Measured properties

formula	unit-cell volume (lab-measured) [Å³]
Sc2Mn2O7 (Fd-3m, 88 atoms per cell)	880.9
Cu4Sn7S16 (rhombohedral, R-3m, hexagonal axes, 81 atoms per cell, polycrystal, mechanically alloyed, spark plasma sintered at 600 C)	1697